Formula, Symmetry, Case, Method, Remark, Result, observed
Ca₂PdCu₂, No. 71, -, r²SCAN, -, unscreened plasma energy of free electrons 5.02 eV; least unscreened plasma energy over polarisations 4.20 eV; lowest plasmon 8.43 eV; plasmonic quality −ε1/ε2 at 633 nm 0.72; sunlight absorbed by an opaque piece 39 %; daylight through a 10 nm film 46 %, -
MnCo2, P-3m1, -, r²SCAN, -, vibrational free energy (50 K) 39 meV/atom; vibrational free energy (100 K) 38 meV/atom; vibrational free energy (200 K) 25 meV/atom; vibrational free energy (298 K) 2 meV/atom; vibrational free energy (600 K) -110 meV/atom; vibrational free energy (1000 K) -317 meV/atom, -
RbMgZnCl₅, No. 15, -, r2SCAN+rVV10, -, nearest neighbours (Zn–Cl) 2.26 Å; nearest neighbours (Mg–Cl) 2.39 Å; nearest neighbours (Rb–Cl) 3.17 Å, -
Pt₅Ge, No. 12, -, r²SCAN, -, absorption of a small sphere in water (400 to 700 nm) 15 μm²/μm³; absorption of a small sphere in water (700 to 1350 nm) 3.3 μm²/μm³, -
Mn₂Ge, No. 194, -, r²SCAN, -, states at the Fermi level 0.41 per eV per atom, -
ordered AlTeCl₀.₅I₀.₅, No. 8, "Hg(Al) defect (next to 1 Cl), on 1 of 12 sublattice sites", v2-sregTM, -, net spin moment of the cell 1.009 μB; largest spin moment on one atom 0.358 μB, -
TiWO₄, No. 2, ISPIN = 1, r²SCAN, -, shear modulus 96.5 GPa; Young's modulus 254 GPa, -
Ca₂Pd₆Ga, No. 12, +1% axial strain in the [100] direction, HSE, -, calculated band gap 0.0 eV, -
ordered LiZnAs₀.₅P₀.₅, No. 8, -1.2% axial strain in the [100] direction, GGA-PBEsol, doubtful, static permittivity 21, -
ordered CeOBr₀.₅Cl₀.₅, No. 99, -, r2SCAN+U, -, hole mass (in the ab plane) 9.5 m_e, -
TiNiGa, P63/mmc, -, r²SCAN, -, bulk modulus 155 GPa, -
Ca₃Ag₂Zn, No. 65, -, r²SCAN, -, unscreened plasma energy of free electrons 5.97 eV; least unscreened plasma energy over polarisations 5.69 eV; lowest plasmon 7.07 eV; plasmonic quality −ε1/ε2 at 633 nm 0.71; sunlight absorbed by an opaque piece 29 %; daylight through a 10 nm film 51 %, -
SrAgAs, No. 109, -, r2SCAN+rVV10, -, volume 25 Å³ per atom, SrAgAs (P63/mmc): volume 24.55 Å³/atom (diffraction)
ordered In₀.₆Al₀.₄As₀.₂Sb₀.₈, No. 160, (0001) in-plane biaxial strain of -1.5%, BEEF-vdW, without LO-TO splitting, top optical phonon 336 cm⁻¹, -
C3IN, P21/m, on the lattice of C3BrN, HSE06+BSE, -, binding energy of the lowest direct exciton 1.525 eV; refractive index at 589 nm with excitons 2.374, -
TaFeB, No. 189, -, r²SCAN, -, energy of formation -0.6 eV per atom, -